DFT results

With r2SCAN, we obtain for GaTiRh2 (Fm-3m) a D(EF) of 0.73 per eV per atom.
Calculations on C10H20O2 (P21) with r²SCAN+rVV10 yield a convex hull distance ΔE_hull of 84 meV per atom, an E_coh per atom of 4.32 eV atom⁻¹ and a D_calc of 1.17 g/cm^3.
With r2SCAN, we obtain for ZnCN2 (I-42d) (at 600 K) an ω at 50% κph accumulation of 54 1/cm and an ω at 90% κph accumulation of 125 1/cm.
With rVV10, we obtain for AsCl2Br (P1) (at 2 GPa) a minimum optical phonon frequency ω_min at the Γ point (imaginary modes negative) of 65.95 1/cm.
With r²SCAN+rVV10, we obtain for InCe3K4S8 (R-3m) an unscreened plasma frequency of 0.82 eV, an rms Fermi velocity ⟨v_F²⟩^(1/2) of 1.42 ×10⁵ m/s, a ρλ of 244 ×10⁻¹⁶ Ω m², a lowest plasma frequency ωp of 0.36 eV, a Drude plasma energy (maximum over directions) of 0.97 eV and a best-axis ρλ of 177 ×10⁻¹⁶ Ω m².
Calculations on NaCsSe (P42/mmc) with WC yield a calculated band gap Eg of 0.95 eV.
With r²SCAN+rVV10, we obtain for PdSr2Sb3 (Pmm2) a CIELAB lightness of 74, a redness (a*) of 1, a b* of 2 and a colour coordinate C* (CIELAB) of 2.
Calculations on conduction electrons in rock salt dysprosium monoantimonide with r²SCAN+SOC (remark: The undoped crystal's own electrons and holes change the coefficient by 10 μV/K or more up to 10²⁰ per cm³ at 300 K, up to 10²¹ at 600 K and up to 10²¹ at 900 K, and the second set's often at heavier doping and lower temperature too. Those values hang on the overlap, and on giving electrons and holes the same relaxation time. r2SCAN can close a real gap. In the DFT code and without spin-orbit coupling, HSE06 gives these bands no gap) yield a Seebeck coefficient at 600 K and a carrier concentration of 1e+18 cm⁻³ of -13 μV K⁻¹, a Seebeck coefficient at 600 K and a carrier concentration of 1e+19 cm⁻³ of -13 μV K⁻¹, a Seebeck coefficient at 600 K and a carrier concentration of 1e+20 cm⁻³ of -14 μV K⁻¹ and a Seebeck coefficient at 600 K and a carrier concentration of 1e+21 cm⁻³ of -19 μV K⁻¹.
With HSE06, we obtain for Ni5Zr (Cmmm) a ΔEf of -0.17 eV atom⁻¹. Experimentally, Ni5Zr (F-43m) has a formation enthalpy of -209.9 kJ/mol (powder, calorimetry).
Calculations on ScPtSi2 (Pnma) with r2SCAN yield a bare intraband plasma frequency ħω_p of 3.50 eV, a minimum unscreened plasma energy over polarizations of 2.53 eV, a lowest volume plasmon energy Ep of 18.46 eV, a solar absorptance αs (opaque) of 49 %, a T_lum (film thickness 10 nm) of 27 % and a spectral width of the hyperbolic regime of 0.00 eV.
With r²SCAN+rVV10, we obtain for RhBa6O2 (C2/m) a Rh-site field-gradient asymmetry parameter of 0.81 and an O-site field-gradient asymmetry parameter of 0.18.
With HSE06, we obtain for an Au interstitial in melt-quenched amorphous La0.4O0.6 (mean over sites) (remark: this method failed its lab check; a learned potential made the glass) an E(2+/3+) - E_VBM of 1.67 eV, an E_CBM - E(2+/3+) of 3.07 eV, an E(+/2+) - E_VBM of 1.05 eV, an E_CBM - E(+/2+) of 3.68 eV, an E(0/+) - E_VBM of 3.46 eV and an E_CBM - E(0/+) of 1.27 eV.